DFT results

Sr2Sb2O2S3 [C2/c, #15] by r²SCAN => average volume per atom 23 Å³ per atom
PbBiTh4N4 [P4/mmm, #123] by PBEsol => average volume per atom 23 Å³ per atom
CsAuO [Cmcm, #63] by r²SCAN => average volume per atom 31 Å³ per atom [experiment: CsAuO (I4/mmm): volume = 26.54 Å³/atom (diffraction)]
SrBeSi2N4 [P-62c, #190] by r²SCAN => average volume per atom 12 Å³ per atom
ZrSe2 [P-3m1, #164] by HSE06+D3 => average volume per atom 24 Å³ per atom
Cu3Au-type PtCu3, (111) biaxial strain, ε = +0.75% by SevenNet-l3i5 (machine-learned potential) => average volume per atom 13 Å³ per atom
BaCu2Se2 [I4/mmm, #139] by PBEsol => average volume per atom 21 Å³ per atom [experiment: volume = 21.52 Å³/atom (diffraction)]
Li2Pd [P6/mmm, #191] by r²SCAN => average volume per atom 14 Å³ per atom [experiment: volume = 14.09 Å³/atom (diffraction)]